Calculated properties

| Formula | Symmetry | Case | Theory | Remark | Result | measured |
|---|---|---|---|---|---|---|
| AgNbS2 | P63/mmc, no. 194 | - | DFT-PBE | - | density 5.70 g/cm³; energy above competing phases -20 meV/atom; cohesive energy 4.73 eV/atom; states at Fermi level 0.14 per eV per atom | - |
| LiVMoCl6 | P312, no. 149 | - | r2SCAN+U+rVV10 | - | largest atomic moment 2.38 μB; magnetisation 0.00 T | - |
| BaLuCuS3 | Cmcm, no. 63 | - | r2SCAN+rVV10 | - | density 5.93 g/cm³; energy above competing phases -62 meV/atom; cohesive energy 5.34 eV/atom | - |
| Sm2Zr2O7 | Fd-3m, no. 227 | - | hybrid DFT (HSE06) | 4f levels left out | computed band gap 4.83 eV | - |
| YCuCl4 | Pc, no. 7 | - | r2SCAN+D4 | - | density 3.28 g/cm³; energy above competing phases 76 meV/atom | - |
| CaPb2P2 | P63/mmc, no. 194 | - | r2SCAN+rVV10 | - | density 5.82 g/cm³; energy above competing phases 32 meV/atom; cohesive energy 3.69 eV/atom | - |
| OsFeSb3As | Pm, no. 6 | uniaxial strain ε = -3% along [010] | DFT (r2SCAN) | doubtful: the gap is so narrow that the bands may be crossed or inverted | computed smallest direct gap 0.210 eV | - |
| Mg2B2O5 | P-1, no. 2 | - | r2SCAN+rVV10 | - | density 2.95 g/cm³; energy above competing phases -16 meV/atom; cohesive energy 6.28 eV/atom | density 2.92 g/cm³ (triclinic) |
| LiYSn | F-43m | - | DFT-PBE | - | magnetic moment 0.00 μB/atom | - |
| ScGa2Al3 | P4/mmm, no. 123 | wavelength: 633, thickness: 10 | DFT-PBEsol | - | least plasma energy over polarisations 4.61 eV; ratio of the second-greatest to the greatest of the three principal plasma energies 1; reflectance at 633 nm 73 %; plasmonic quality −ε1/ε2 at 633 nm 0.52; lightness L* 89; redness a* 0.00 | - |
| Pt4CuAl3 | Pbam, no. 55 | - | DFT-PBE | - | volume 14.6 Å³/atom | - |
| RbSbF4 | P21/m | temperature: 300 | Boltzmann equation in r2SCAN | - | mean width of the phonons, as a share of their frequency, at 300 K by the Boltzmann equation in r2SCAN 21.5 % | - |
| Fe(OH)3·H2O | Cc, no. 9 | - | r2SCAN+U+rVV10 | - | largest atomic moment 4.00 μB; magnetisation 0.00 T; lead of parallel spins over the best other order -119 meV per magnetic atom | - |
| Cs2PdC2 | P-3m1, no. 164 | - | DFT-PBEsol | without LO-TO splitting | highest zone-center phonon 1824 cm-1 | highest zone-centre phonon 1841 cm⁻¹ (powder, Raman) |
| AlB3N4 | P-43m | - | MS2 | - | electron effective mass 0.40 m_e | - |
| HfZr2N3 | Cm, no. 8 | uniaxial strain ε = +2.4% along [001] | DFT (r2SCAN) | - | lattice constant a 12.16 Å; lattice constant b 3.160 Å; lattice constant c 7.938 Å; density 9.265 g/cm³; mean distance to the nearest neighbour 2.261 Å; shortest distance from N to its first shell of neighbours 2.245 Å | - |
| Sc2AlN3 | P4/nmm, no. 129 | Pb_Al center, 1 in every 8 substituted | DFT-PBE | - | lattice constant a 3.153 Å; lattice constant c 13.07 Å; mean distance from the doped site to its 6 nearest neighbours 2.287 Å; change in volume per atom 1.971 % | - |
| Ti6AgAu | P4/mmm, no. 123 | spin-restricted | DFT (r2SCAN) | - | formation energy 0.06 eV/atom | - |
| Mg3NF3 | Pm-3m, no. 221 | +2.4% biaxial strain parallel to (111) | DFT-PBE | - | lowest optical phonon at the zone centre (negative if imaginary) 181.8 cm⁻¹ | - |
| HfPtSi | F-43m, no. 216 | - | DFT (LDA) | - | hole mass (harmonic mean over directions) 0.440 m_e | - |
| Na3VSe4 | I-43m, no. 217 | - | DFT (r2SCAN) | - | density 3.666 g/cm³; mean distance to the nearest neighbour 2.557 Å; lattice constant a 7.336 Å; mean distance from the Na site to its 4 nearest neighbours 3.000 Å | - |
| LiTi3P4 | R-3m, no. 166 | - | linear response in PBEsol | - | electron-phonon coupling λ 0.51 | - |
| GdCo3B2 | P6/mmm, no. 191 | - | a learned potential, at 300 K with vibrations, on a structure that the potential relaxed and DFT didn't | - | volume at 300 K with vibrations by a learned potential 11.02 Å³ per atom | volume 11.15 Å³/atom (diffraction) |
| Nb4Si2CN | P-3m1, no. 164 | - | PET-MAD-S 1.6 (machine-learned potential) | - | lowest optical phonon at the zone centre (negative if imaginary) 115.5 cm⁻¹ | - |